Simulation summary

MnFe2I8 in C2/m
functional: r²SCAN+U+rVV10
convex hull distance ΔE_hull: 77 meV atom⁻¹
crystallographic density Dx: 4.69 g/cc
ΔEf with SOC: -0.380 eV atom⁻¹

ordered Ta0.5Nb0.5Te2 in P-6m2
functional: HSE06
maximum absolute local magnetic moment on Nb (atomic-sphere integration): 0.69 μB
maximum absolute local magnetic moment on Ta (atomic-sphere integration): 0.45 μB

Ba2Zn4Al3Sn in P-4m2
functional: r²SCAN
N(EF) with SOC: 0.40 per eV per atom

CdP2 (cadmium diphosphide) in Pna21
functional: HSE06
calculated Eg (direct): 2.469 eV
expt.: CdP2 (P43212): band gap 2.02 eV (single crystal, 293 K)